Calculations on Pt2Hf2Sr (I4/mmm, tetragonal) with r²SCAN yield an electrons per atom (filled shells, Hf 5d) of 3.1, a band centre from the Fermi level (filled shells, Hf 5d) of -2.62 eV, an electrons per atom (filled shells, Pt 5d) of 8.9 and a band centre from the Fermi level (filled shells, Pt 5d) of -4.34 eV.
With r²SCAN, we obtain for In2Zn2As2SeS (Pm, monoclinic) (shear strain of +1.12% between the [100] and [010] directions) an onset of strong absorption (10 per μm) of 2.397 eV, a reflectance at 589 nm of 28.52 %, a refractive index at 589 nm of 3.271, an extinction coefficient at 589 nm of 0.250, a refractive index at 193 nm of 1.728 and an extinction coefficient at 193 nm of 2.190.
Calculations on TcFe2Cl8 (C2/m, monoclinic) with r2SCAN+U+rVV10 yield an energy above hull of 101 meV/atom and a density of 2.97 g/cm³.
Calculations on RhRu3Yb2Si4 (P-4m2, tetragonal) with r²SCAN yield a resistivity times mean free path along worst axis of 14.8 ×10⁻¹⁶ Ω m² and a spin polarisation of current of 46 %.
With PET-MAD-S 1.6 (machine-learned potential), we obtain for GeSi6C (P3m1, trigonal) (+1.5% (0001) biaxial strain, out-of-plane dimension fixed) a lowest optical phonon at the zone centre (negative if imaginary) of 84.47 cm⁻¹.
With PBEsol, we obtain for hafnium substituting for scandium in ZrScTe (P4/nmm, tetragonal) (sublattice concentration 1/8) a substitution energy of 1.0 eV.
With r²SCAN, we obtain for Sn2Pd4Sr3 (C2/m, monoclinic) an elastic constant (C44) of 30.5 GPa, an elastic constant (C55) of 19.8 GPa, an elastic constant (C66) of 19.0 GPa, an elastic constant (C15) of -5.0 GPa, an elastic constant (C25) of 6.6 GPa and an elastic constant (C35) of 9.1 GPa.
With SevenNet-l3i5 (machine-learned potential), we obtain for Al2Y6N (Fm-3m, cubic) a lowest optical phonon at the zone centre (negative if imaginary) of -56.04 cm⁻¹.
Calculations on stannite CZGSe (I-42m, tetragonal) with r²SCAN yield a zero point swelling of 0.47 % of volume, a volume at 300 K of 22.00 Å³/atom, a density at 300 K of 5.48 g/cm³, a static bulk modulus of 68 GPa, a bulk modulus at 0 K of 67 GPa and a bulk modulus at 300 K of 65 GPa. In experiments on Cu2ZnGeSe4 (I-42m), the volume is 21.73 Å³/atom (diffraction) and the density is 5.549 g/cm³ (stannite, 300 K, X-ray).
Calculations on La6Sb4O12Te3 (Fd-3m, cubic) with r²SCAN yield a mean on site force constant (La) of 154 N/m, a mean on site force constant (Sb) of 273 N/m, a mean on site force constant (O) of 149 N/m and a mean on site force constant (Te) of 75 N/m.
With r²SCAN, we obtain for Ru2MgBaGe2 (P4mm, tetragonal) a reflectance (450 nm) of 40 %, a reflectance (550 nm) of 42 %, a reflectance (633 nm) of 41 % and a reflectance (650 nm) of 40 %.
With r2SCAN+rVV10 shifted to the HSE06 gap, we obtain for C34H26 (P-1) a refractive index at long wavelengths of 1.89, an electronic permittivity of 3.57, a refractive index at 589 nm of 2.02, a birefringence at long wavelengths of 0.432, a birefringence at 589 nm of 0.614 and a Abbe number of 6.8.
With HSE06 + SOC, we obtain for holes in covellite copper monosulfide a Seebeck coefficient at 300 K (doping 1e+18 per cm³) of 4 μV/K, a Seebeck coefficient at 300 K (doping 1e+19 per cm³) of 4 μV/K and a Seebeck coefficient at 300 K (doping 1e+20 per cm³) of 4 μV/K.
With r²SCAN, we obtain for Ga4In3AgSr2 (P-4m2, tetragonal) a plasma frequency of 4.18 eV, a rms Fermi velocity of 7.42 ×10⁵ m/s, a resistivity times mean free path of 22.1 ×10⁻¹⁶ Ω m², a lowest plasma frequency of 2.59 eV, a highest plasma frequency of 4.78 eV and a resistivity times mean free path along best axis of 17.4 ×10⁻¹⁶ Ω m².
Calculations on electrons in PdHfSi (Pnma, orthorhombic) with r2SCAN + SOC (remark: The undoped crystal's own electrons and holes change the coefficient by 10 μV/K or more up to 10²⁰ per cm³ at 300 K, up to 10²⁰ at 600 K and up to 10²¹ at 900 K, and the second set's often at heavier doping and lower temperature too. Those values hang on the overlap, and on giving electrons and holes the same relaxation time. HSE06 gives these bands no gap) yield a Seebeck coefficient at 600 K (doping 1e+18 per cm³) of -4 μV/K, a Seebeck coefficient at 600 K (doping 1e+19 per cm³) of -6 μV/K, a Seebeck coefficient at 600 K (doping 1e+20 per cm³) of -22 μV/K and a Seebeck coefficient at 600 K (doping 1e+21 per cm³) of -70 μV/K.
With r2SCAN+rVV10, we obtain for YLa3Sb2 (Immm, orthorhombic) a magnetic moment of 0.4 μB/atom.